Values from experiment

| composition | ordered moment [μB], lab-measured |
|---|---|
| CeNiSnH (Pna21, by neutron diffraction, for Ce) | 1.37 |
| GdGa (Cmcm, give or take 0.4, at 3.6 K, by neutron diffraction, on a powder, for Gd) | 6.7 |
| YCo5 (P6/mmm, the larger of two sites' moments, by polarised neutron diffraction, for Co) | 1.77 |
| CePt2In7 (I4/mmm, body-centered tetragonal, for Ce, 2 K) | 0.45 |
| NaFeF3 (Pnma, at 2 K, by neutron diffraction, on a powder, for Fe) | 4.25 |